Simulation summary

| compound | space group | system | experiment | method | remark | result |
|---|---|---|---|---|---|---|
| Fe15Ni | Pm-3m, No. 221 | Cr at the Fe position (site 4 of 4), 1 in 30 | - | DFT (r2SCAN) | doubtful | lattice constant a 5.715 Å; average of the 8 shortest interatomic distances from the doping site 2.495 Å; ΔV/V (per-atom volumes) -0.048 % |
| F6NO2P | C2/m, No. 12 | at 2 GPa | - | HSE06+D3 | doubtful: two programs disagree under rVV10 | lattice constant a 8.463 Å; minimum distance from N to its nearest neighbors 1.122 Å; distance from N to its farthest first-shell neighbor 1.122 Å; change in cell volume -7.669 % |
| LaRhSi2 | P2_1/m, No. 11 | - | - | DFT (r2SCAN) | - | lattice constant a 4.520 Å; cell parameter along the b axis 4.128 Å; lattice parameter c 8.374 Å |
| CdZn6S7 | R3m | - | - | DFT (r2SCAN) | - | lattice constant a 3.850 Å; lattice parameter c 66.51 Å; crystallographic density D_x 4.254 g/cm³; average nearest-neighbor distance 2.342 Å |
| AlMo3Nb3Pt | R3, No. 146 | Zn at the Al position, 1 in 4 | - | DFT (r2SCAN) | - | lattice constant a 7.182 Å; lattice parameter c 8.736 Å; average of the 12 shortest interatomic distances from the doping site 2.833 Å; ΔV/V (per-atom volumes) -0.173 % |
| CdIr5La2Pt | Cm, No. 8 | at 10 GPa | - | DFT (r2SCAN) | - | lattice constant a 9.626 Å; cell parameter along the b axis 5.527 Å; lattice parameter c 6.227 Å; crystallographic density D_x 15.51 g/cm³; average nearest-neighbor distance 2.669 Å; minimum distance from La to its nearest neighbors 2.954 Å |
| Na2In2GeSe6 | Cc | - | - | vdW-DF2 | - | lattice constant a 13.288 Å; cell parameter along the b axis 8.300 Å; lattice parameter c 13.426 Å; unit-cell angle β 109.37 deg |
| S3SeZr2 | - | two-dimensional crystal | - | DFT (r2SCAN) | - | lattice constant a 3.721 Å; cell parameter along the b axis 6.444 Å; thickness between the outermost atoms 3.036 Å |
| L21 AlCu2Mn | - | - | a = 5.953 Å (synchrotron powder X-ray diffraction) | r²SCANh | - | lattice constant a 5.923 Å |
| rorisite (CaClF) | - | - | a = 3.89, c = 6.81 Å (rorisite) | hybrid DFT (HSE06) | - | lattice constant a 3.881 Å; lattice parameter c 6.929 Å; crystallographic density D_x 3.007 g/cm³; average nearest-neighbor distance 2.557 Å; minimum distance from Cl to its nearest neighbors 2.963 Å; distance from Cl to its farthest first-shell neighbor 3.415 Å |
| AgCa6Pt | Amm2, No. 38 | - | - | DFT (r2SCAN) | - | lattice constant a 9.562 Å; cell parameter along the b axis 4.168 Å; lattice parameter c 13.02 Å; crystallographic density D_x 3.478 g/cm³; average nearest-neighbor distance 3.056 Å; minimum distance from Ag to its nearest neighbors 3.127 Å |
| B2NP | Amm2, No. 38 | - | - | r²SCAN+rVV10 | - | lattice constant a 2.828 Å; cell parameter along the b axis 6.965 Å; lattice parameter c 5.029 Å; crystallographic density D_x 2.233 g/cm³; average nearest-neighbor distance 1.556 Å |
| Al9Co2Sr | P6/mmm, No. 191 | - | a = 7.899, c = 3.916 Å (powder XRD), density 3.49 g/cm³ (single crystal, measured density) | DFT (r2SCAN) | - | lattice constant a 7.851 Å; lattice parameter c 3.899 Å; crystallographic density D_x 3.577 g/cm³; average nearest-neighbor distance 2.500 Å |
| Sc3Ru2Ga | P4/mmm | - | - | DFT (r2SCAN) | - | lattice constant a 3.259 Å; lattice parameter c 9.683 Å; crystallographic density D_x 6.567 g/cm³; average nearest-neighbor distance 2.770 Å |
| BaCa2MgO8Si2 | P-3, No. 147 | Na at the Ca position, 1 in 6 | - | DFT (r2SCAN) | - | lattice constant a 5.421 Å; lattice parameter c 6.842 Å; average of the 4 shortest interatomic distances from the doping site 2.419 Å; ΔV/V (per-atom volumes) 0.437 % |
| Mn3B4 | Immm | - | a = 2.96, b = 3.032, c = 12.86 Å (diffraction, on the paper's own axes) | HSEsol | - | lattice constant a 2.931 Å; cell parameter along the b axis 3.023 Å; lattice parameter c 12.891 Å |
| InKS | Cmcm, No. 63 | - | - | DFT (r2SCAN) | - | lattice constant a 3.956 Å; cell parameter along the b axis 14.89 Å; lattice parameter c 6.060 Å; crystallographic density D_x 3.461 g/cm³; average nearest-neighbor distance 2.759 Å |
| Cu3SbSe4 | I-42m | - | a = 5.654 Å | RPBE | - | lattice constant a 5.803 Å; lattice parameter c 11.554 Å |
| AuHfNbTi | P4mm, No. 99 | - | - | DFT (r2SCAN) | - | lattice constant a 3.345 Å; lattice parameter c 6.528 Å; crystallographic density D_x 11.74 g/cm³; average nearest-neighbor distance 2.843 Å |
| AgCu9 | Cmmm | - | - | DFT (r2SCAN) | - | lattice constant a 3.653 Å; cell parameter along the b axis 18.07 Å; lattice parameter c 3.652 Å |
| HfZrNb2Ge2 | I4mm | - | - | DFT (r2SCAN) | - | lattice constant a 3.855 Å; lattice parameter c 14.88 Å; crystallographic density D_x 9.026 g/cm³; average nearest-neighbor distance 2.766 Å |
| Au2GaZn | P6_3/mmc, No. 194 | at 2.5 GPa | - | DFT (r2SCAN) | - | lattice constant a 4.297 Å; lattice parameter c 8.545 Å; crystallographic density D_x 12.86 g/cm³; average nearest-neighbor distance 2.659 Å; minimum distance from Ga to its nearest neighbors 2.604 Å; distance from Ga to its farthest first-shell neighbor 2.604 Å |
| AuMgPdPt | Pmmm, No. 47 | Cd at the Mg position, 1 in 8 | - | DFT (r2SCAN) | - | lattice constant a 3.900 Å; cell parameter along the b axis 4.023 Å; lattice parameter c 4.051 Å; average of the 12 shortest interatomic distances from the doping site 2.848 Å; ΔV/V (per-atom volumes) 0.678 % |
| Al4W | P1, No. 1 | Cu at the Al position (site 5 of 7), 1 in 24 | - | DFT (r2SCAN) | - | lattice constant a 5.175 Å; cell parameter along the b axis 5.218 Å; lattice parameter c 9.137 Å; average of the 13 shortest interatomic distances from the doping site 2.850 Å; ΔV/V (per-atom volumes) -1.489 % |
| FeNi6Ge | P4/mmm | - | - | DFT-PBEsol | - | lattice constant a 3.514 Å; lattice parameter c 6.999 Å; crystallographic density D_x 9.236 g/cm³; average nearest-neighbor distance 2.465 Å; minimum distance from Ge to its nearest neighbors 2.485 Å; distance from Ge to its farthest first-shell neighbor 2.501 Å |
| A15 GaMo3 | Pm-3n, No. 223 | - | a = 4.94 Å (A15) | revPBE | - | lattice constant a 4.983 Å |
| tetragonal AuBr3Cs perovskite | I4/mmm, No. 139 | - | a = 7.787 Å (tetragonal distorted perovskite, single crystal, 298 K, single-crystal X-ray diffraction) | optB86b-vdW | - | lattice constant a 7.700 Å; lattice parameter c 11.308 Å |
| Li8Si | I4/mmm, No. 139 | - | - | DFT (r2SCAN) | doubtful | lattice constant a 8.430 Å; lattice parameter c 4.383 Å; average nearest-neighbor distance 2.598 Å |
| CrSb2 | Pnnm, No. 58 | - | a = 6.025, b = 6.871 Å (marcasite, X-ray diffraction, on the paper's own axes) | optB86b-vdW | - | lattice constant a 6.006 Å; cell parameter along the b axis 6.863 Å; lattice parameter c 3.291 Å |
| HfNbWC3 | P3m1 | - | - | DFT (r2SCAN) | - | lattice constant a 3.175 Å; lattice parameter c 7.753 Å |
| Au7Pt | Fm-3m, No. 225 | - | - | DFT (r2SCAN) | - | lattice constant a 8.194 Å |
| 1T-Se2V | P-3m1, No. 164 | at 0.5 GPa | Se2V (octahedral coordination, P-3m1) at ambient pressure: a = 3.359, c = 6.108 Å | rVV10 | - | lattice constant a 3.406 Å; lattice parameter c 6.130 Å; crystallographic density D_x 5.632 g/cm³; average nearest-neighbor distance 2.516 Å; minimum distance from V to its nearest neighbors 2.516 Å; distance from V to its farthest first-shell neighbor 2.516 Å |